lithium chromium nitride (Li3CrN2) in Ibam was studied in r²SCAN, where its maximum local magnetic moment equals 1.19 μB, its magnetisation μ0M equals 0.00 T, its spin polarization ratio at the Fermi energy (absolute value) equals 0.0 % and its energy by which FM order is favored over the best competing order equals -104 meV per magnetic atom.
W4Nb intermetallic in R-3m was studied in r²SCAN, where its softest optical mode frequency at q = 0 (negative if unstable) equals 163.9 cm-1.
Within HSE06+D3, SiS2 in I4122 is found to have a formation energy from the elements of -0.72 eV/atom. Measurements on SiS2 (Ibam) find a formation enthalpy of -250 kJ/mol (298 K, thermochemical tables).
beryllium arsenide (Be3As2) in I-42d was studied in r2SCAN+rVV10, where its average volume per atom equals 14.7 Å3/atom.